CuCoF5 [Immm] was studied in r²SCAN+U, where its total magnetic moment per atom equals 0.00 μB/atom.
AgCd2CoF8 [No. 65] was studied in r²SCAN+U, where its number of electrons in occupied 2p states per F atom equals 5.7 and its F 2p-band center vs. EF (occupied states) equals -3.92 eV.
Within r²SCAN, the (10-11) surface plane of Ti6In2N [No. 164] (2 Ti termination above In) is found to have an isotropic surface stress f (tensile positive) of 0.7 N/m.
Within LDA, a neutral Ga-on-P antisite (site 3 of 3) in In3Ga2P5 [C2] (30-atom cell, from the pure elements) (remark: doubtful: it includes the strain energy of another functional's geometry) is found to have a defect formation enthalpy ΔHf of 2.22 eV.
Within r²SCAN+rVV10, BiSbTe3 [No. 160] is found to have an energy above the hull (EAH) of 2 meV/atom, an E_coh of 2.77 eV per atom, a calculated density of 6.98 g/cm^3 and a ΔEf with SOC of -0.157 eV per atom.
Holes in Au2P3 [C2/m] was studied in HSE06 with spin–orbit coupling, where its (PF/τ)_max (300 K) equals 7.7 ×10¹⁰ W/(m K² s), its (PF/τ)_max (600 K) equals 21 ×10¹⁰ W/(m K² s) and its (PF/τ)_max (900 K) equals 33 ×10¹⁰ W/(m K² s).
Within HISS, ScHOSe [No. 11] is found to have a theoretical direct gap Eg,dir of 3.390 eV.
Within r²SCAN, the (101) surface plane of SmMn2Si2 [No. 139] (half a plane of Sm termination above Mn) is found to have a work function Φ of 3.17 eV.
A neutral vacancy on the Ga sublattice in Fe4NiGa2 [No. 166] (28-atom supercell, referenced to the pure elements) was studied in r²SCAN, where its defect formation enthalpy ΔHf equals 2.27 eV.
Within r²SCAN, Zn3Sn [No. 2] is found to have an intensity reflection coefficient at 450 nm of 70 %, an intensity reflection coefficient at 550 nm of 68 %, an intensity reflection coefficient at 633 nm of 68 % and an intensity reflection coefficient at 650 nm of 68 %.
Within r²SCAN, α-quartz-type GaAsO4 [P3121] is found to have a r²SCAN bandgap excluding SOC of 4.13 eV.
Within r²SCAN, La2RhZn3 [No. 25] is found to have an interband imaginary permittivity ε″ at 0.5 eV of 116, an interband imaginary permittivity ε″ at 0.75 eV of 78, an interband imaginary permittivity ε″ at 1 eV of 45, an interband imaginary permittivity ε″ at 1.25 eV of 29, an interband imaginary permittivity ε″ at 1.5 eV of 23 and an interband imaginary permittivity ε″ at 2 eV of 13.
rhombohedral BiFeO3 [R3c] was studied in GGA-PBEsol, where its hole effective mass (harmonic mean over directions) equals 3.083 mₑ and its highest spin magnetic moment among all atomic sites equals 3.610 μ_B. As measured, BiFeO3 (R3c) has an ordered moment of 4.11 μB (rhombohedrally distorted perovskite, single crystal, for Fe).
Within r²SCAN, GdYO2S [No. 156] is found to have a Curie–Weiss θ of -15 K.
CaTiN2 [No. 129] was studied in r²SCAN (remark: elastically unstable), where its calculated density equals 3.58 g/cm^3.
Within r²SCAN, Cs2HgSn3Se8 [P212121] is found to have a volume per atom of 35.4 Å³ per atom. In experiments on Cs2HgSn3Se8 (P212121), the volume is 33.20 Å³/atom (293 K, diffraction).
Cs4TlPb3F12 [Im-3m] was studied in r²SCAN, where its Fermi-level density of states g(EF) in the presence of SOC equals 0.16 per eV per atom.
A defect pair of Ga on the Mg site and Ti on the Mg site in rock-salt MgO was studied in HSE06, where its pairing energy for Fermi energy at the valence band edge (positive means attraction) equals -0.87 eV, its pairing energy for Fermi energy at mid-gap (positive means attraction) equals -0.41 eV, its pairing energy for Fermi energy at the conduction band edge (positive means attraction) equals 0.23 eV and its pairing energy for neutral defects (positive means attraction) equals 0.33 eV.
Within r²SCAN+D3(BJ), Na2ThBr5Cl [Cm] is found to have a ΔEf of -2.13 eV per atom.
Within r²SCAN, NiTi2S4 [No. 227] is found to have a ηQ(S) of 0.00, a magnitude of the S quadrupole coupling constant of 2.83 MHz and a maximum sulfur nuclear quadrupole resonance (NQR) frequency of 1.41 MHz.
Ca2BiMnO6 [No. 36] (absolute temperature 600 K) was studied in r²SCAN+U, where its 50% quantile of the κL-weighted phonon frequency distribution equals 46 cm⁻¹ and its 90% quantile of the κL-weighted phonon frequency distribution equals 415 cm⁻¹.
BeCu4S5 [No. 160] was studied in r²SCAN, where its calculated density equals 4.220 g/cm^3, its ⟨dNN⟩ equals 2.196 Å, its a-axis lattice constant equals 3.578 Å, its lattice parameter c equals 45.09 Å and its mean bond length between the Cu site and its 4 nearest neighbours equals 2.230 Å.
Within GGA-PBEsol, ScBi2SbS6 [No. 1] (+2.4% strain along [001], no Poisson relaxation) is found to have a lowest zone-center optical phonon frequency (negative if imaginary) of 38.09 cm⁻¹, an average electronic part of the relative permittivity of 10.96 and a direction-averaged n(0) of 3.310.
Within r²SCAN+rVV10, Sn(BF4)F [No. 9] is found to have a conduction-band density-of-states effective mass of 4.5 mₑ, an effective density of states for electrons at T = 300 K of 2.4e+20 cm^-3, a splitting between the lowest and second-lowest conduction bands of 0.00 eV, an effective mass (holes) of 1.9 mₑ, a valence band DOS mass of 1.9 mₑ and a Nv at 300 K of 6.5e+19 cm^-3.